DFT results

K₃Ce₃MnS₈ (space group R3̄m)
functional: r2SCAN+rVV10
magnetization M: 0.40 μB per atom

Ti₄MoIn₃ (space group P4/mmm)
functional: r²SCAN
magnetization M: 0.00 μB per atom

Ni₂Pt₆Zn (space group P4₂/mnm)
functional: r²SCAN
magnetization M: 0.29 μB per atom

PbEuZr₂O₆ (space group Imm2)
functional: r²SCAN
magnetization M: 0.70 μB per atom

Ca2Co12P7 (space group P-6)
functional: r²SCAN
magnetization M: 0.36 μB per atom

Na₂Cr₂SnSe₆ (space group C2/m)
functional: r²SCAN
magnetization M: 0.00 μB per atom

Mn₃CoNi₂ (space group C2/m)
functional: r²SCAN
magnetization M: 0.97 μB per atom

BaLa₅In₃ (space group P6̄2m)
functional: r²SCAN
magnetization M: 0.21 μB per atom

Y₃Sc₂Rh₃ (space group Cmcm)
functional: r²SCAN
magnetization M: 0.00 μB per atom

K₂SrU₂O₇ (space group I4/mmm)
functional: r2SCAN+U
magnetization M: 0.00 μB per atom

SrPd₂P₂ (space group I4/mmm)
functional: r²SCAN
magnetization M: 0.00 μB per atom

C₆H₁₀CuN₈O₆ (space group P1̄)
functional: r2SCAN+rVV10
magnetization M: 0.03 μB per atom

Ca₂CrSbO₆ (space group C2/m), all spins aligned parallel
functional: GGA-PBEsol
magnetization M: 0.30 μB per atom
measured: Ca2CrSbO6 (P21/c): saturation moment per atom = 0.235 μB (polycrystal, 2 K, magnetization)

Sr2MnNpS6 (space group P21/c)
functional: r²SCAN
magnetization M: 0.60 μB per atom

MnTe₂S₆ (space group C2/m)
functional: BEEF-vdW
magnetization M: 0.33 μB per atom

UBi2 (space group Pnma)
functional: GGA-PBEsol
magnetization M: 0.73 μB per atom

La₆Pt₂AuN (space group P2₁/c)
functional: r²SCAN
magnetization M: 0.10 μB per atom

Sr₂PaVS₆ (space group P2₁/c)
functional: r²SCAN
magnetization M: 0.20 μB per atom

Ni5Te4 (space group Pmm2)
functional: r²SCAN
magnetization M: 0.00 μB per atom

Co₄PtNi (space group P6/mmm), at 12 GPa
functional: r²SCAN
magnetization M: 1.49 μB per atom

Mo2O2(PO4)(P2O7) (space group P21/c)
functional: r2SCAN+U
magnetization M: 0.06 μB per atom

La₃IrSb (space group Pnma)
functional: r2SCAN+rVV10
magnetization M: 0.09 μB per atom

hexagonal GeSb₄Te₇ (space group P3̄m1)
functional: r2SCAN+D4
magnetization M: 0.00 μB per atom

CrAsTe (space group Pca21), (100) surface, 9.4 Å film
functional: HSE
magnetization M: 1.00 μB per atom